Compound & Symmetry & Theory & Remark & Result & measured \\
\hline
calcium silver vanadium oxide (Ca$_7$AgV$_8$O$_{16}$) & C2 & hybrid DFT (HSE06) & the magnetic order is undecided & maximum atomic magnetic moment μ$_{max}$ 2.24 Bohr magnetons; net magnetization 0.03 T; lowest energy among non-FM spin configurations, referenced to FM -113 meV per magnetic atom & - \\
platinum gold chromium oxide (PtAu$_2$CrO$_6$) & Pn$\bar{3}$ & r2SCAN+U & the magnetic order is undecided & maximum atomic magnetic moment μ$_{max}$ 2.44 Bohr magnetons; net magnetization 0.00 T; lowest energy among non-FM spin configurations, referenced to FM 0.0 meV per magnetic atom & - \\
WCrSn intermetallic & P4/nmm & DFT (r2SCAN) & - & maximum atomic magnetic moment μ$_{max}$ 2.26 Bohr magnetons; net magnetization 0.00 T; unsigned degree of spin polarisation at E$_F$ 0.00 %; lowest energy among non-FM spin configurations, referenced to FM -158 meV per magnetic atom & - \\
barium aluminum germanide (Ba$_2$AlGe$_2$) & C2/m & DFT (r2SCAN) & the magnetic order is undecided & maximum atomic magnetic moment μ$_{max}$ 0.04 Bohr magnetons; net magnetization 0.02 T; unsigned degree of spin polarisation at E$_F$ 41 % & - \\
Co3Ta4Se12 & P-1 & r2SCAN+rVV10 & the magnetic order is undecided & maximum atomic magnetic moment μ$_{max}$ 1.14 Bohr magnetons; net magnetization 0.03 T & - \\
6H hexagonal perovskite Ba$_3$Fe$_2$WO$_9$ & - & r2SCAN+U & - & maximum atomic magnetic moment μ$_{max}$ 3.94 Bohr magnetons; net magnetization 0.00 T; lowest energy among non-FM spin configurations, referenced to FM -10 meV per magnetic atom & - \\
iron palladium antimonide (FePdSb$_4$) & P2/m & r2SCAN+rVV10 & - & maximum atomic magnetic moment μ$_{max}$ 1.27 Bohr magnetons; net magnetization 0.00 T; unsigned degree of spin polarisation at E$_F$ 0.00 %; lowest energy among non-FM spin configurations, referenced to FM -15 meV per magnetic atom & - \\
vanadium sulfide (VS$_3$) & Pnnm & DFT (r2SCAN) & - & maximum atomic magnetic moment μ$_{max}$ 1.70 Bohr magnetons; net magnetization 0.00 T; lowest energy among non-FM spin configurations, referenced to FM -16 meV per magnetic atom & - \\
tantalum oxide (Ta$_3$O$_8$) & Pmma & DFT (r2SCAN) & the magnetic order is undecided & maximum atomic magnetic moment μ$_{max}$ 0.22 Bohr magnetons; net magnetization 0.08 T; unsigned degree of spin polarisation at E$_F$ 87 %; lowest energy among non-FM spin configurations, referenced to FM 2 meV per magnetic atom & - \\
CoIBr & Cc & r2SCAN+U & - & maximum atomic magnetic moment μ$_{max}$ 2.57 Bohr magnetons; net magnetization 0.00 T; lowest energy among non-FM spin configurations, referenced to FM -27 meV per magnetic atom & - \\
BaTi$_4$Cu$_2$ intermetallic & Cmmm & DFT (r2SCAN) & the magnetic order is undecided & maximum atomic magnetic moment μ$_{max}$ 0.11 Bohr magnetons; net magnetization 0.02 T; unsigned degree of spin polarisation at E$_F$ 0.00 % & - \\
La4CuMn3P3O4Te & P4/nmm & DFT (r2SCAN) & - & maximum atomic magnetic moment μ$_{max}$ 3.75 Bohr magnetons; net magnetization 0.00 T; lowest energy among non-FM spin configurations, referenced to FM -527 meV per magnetic atom & - \\
MgFeGeVO$_6$ & P1 & r2SCAN+U & - & maximum atomic magnetic moment μ$_{max}$ 3.39 Bohr magnetons; net magnetization 0.00 T; lowest energy among non-FM spin configurations, referenced to FM -11 meV per magnetic atom & - \\
vanadium cobalt phosphide (VCoP$_2$) & P$\bar{3}$m1 & DFT (r2SCAN) & - & maximum atomic magnetic moment μ$_{max}$ 1.20 Bohr magnetons; net magnetization 0.00 T; unsigned degree of spin polarisation at E$_F$ 0.00 %; lowest energy among non-FM spin configurations, referenced to FM -41 meV per magnetic atom & - \\
Ni$_7$Al intermetallic & Fm$\bar{3}$m & DFT (r2SCAN) & - & maximum atomic magnetic moment μ$_{max}$ 0.89 Bohr magnetons; net magnetization 0.54 T; unsigned degree of spin polarisation at E$_F$ 64 %; lowest energy among non-FM spin configurations, referenced to FM 37 meV per magnetic atom & - \\
Co4AlGe3 & R3 & DFT (r2SCAN) & - & maximum atomic magnetic moment μ$_{max}$ 0.88 Bohr magnetons; net magnetization 0.36 T; unsigned degree of spin polarisation at E$_F$ 98 %; lowest energy among non-FM spin configurations, referenced to FM 9 meV per magnetic atom & - \\
manganese thallium arsenide (Mn$_2$TlAs$_2$) & I4/mmm & DFT (r2SCAN) & - & maximum atomic magnetic moment μ$_{max}$ 3.80 Bohr magnetons; net magnetization 0.00 T; unsigned degree of spin polarisation at E$_F$ 0.00 %; lowest energy among non-FM spin configurations, referenced to FM -211 meV per magnetic atom & - \\
Ba3IrO5 & Pnnm & DFT (r2SCAN) & - & maximum atomic magnetic moment μ$_{max}$ 0.44 Bohr magnetons; net magnetization 0.08 T; unsigned degree of spin polarisation at E$_F$ 72 %; lowest energy among non-FM spin configurations, referenced to FM 5 meV per magnetic atom & - \\
NbCrC & P4/nmm & DFT (r2SCAN) & - & maximum atomic magnetic moment μ$_{max}$ 1.96 Bohr magnetons; net magnetization 0.00 T; unsigned degree of spin polarisation at E$_F$ 0.00 %; lowest energy among non-FM spin configurations, referenced to FM -196 meV per magnetic atom & - \\
beta-MnO2 & P42/mnm & r2SCAN+U & - & maximum atomic magnetic moment μ$_{max}$ 2.52 Bohr magnetons; net magnetization 0.00 T; lowest energy among non-FM spin configurations, referenced to FM -31 meV per magnetic atom & ordered moment 2.34 μB (for Mn) \\
ZrMn$_2$ intermetallic & P6$_3$/mmc & DFT (r2SCAN) & - & maximum atomic magnetic moment μ$_{max}$ 3.40 Bohr magnetons; net magnetization 0.00 T; unsigned degree of spin polarisation at E$_F$ 0.00 %; lowest energy among non-FM spin configurations, referenced to FM -150 meV per magnetic atom & - \\
iron palladium silicide (Fe$_{31}$Pd$_{32}$Si) & I4/mmm & DFT (r2SCAN) & - & maximum atomic magnetic moment μ$_{max}$ 3.32 Bohr magnetons; net magnetization 1.45 T; unsigned degree of spin polarisation at E$_F$ 57 %; lowest energy among non-FM spin configurations, referenced to FM 26 meV per magnetic atom & - \\
Ba$_5$CAs$_2$ & I4$_1$/a & DFT (r2SCAN) & the magnetic order is undecided & maximum atomic magnetic moment μ$_{max}$ 0.03 Bohr magnetons; net magnetization 0.01 T; unsigned degree of spin polarisation at E$_F$ 84 % & - \\
Pr5Ir2O12 & C2/m & DFT (r2SCAN) & 4f moments left out & maximum atomic magnetic moment μ$_{max}$ 0.61 Bohr magnetons; net magnetization 0.00 T; lowest energy among non-FM spin configurations, referenced to FM -22 meV per magnetic atom & - \\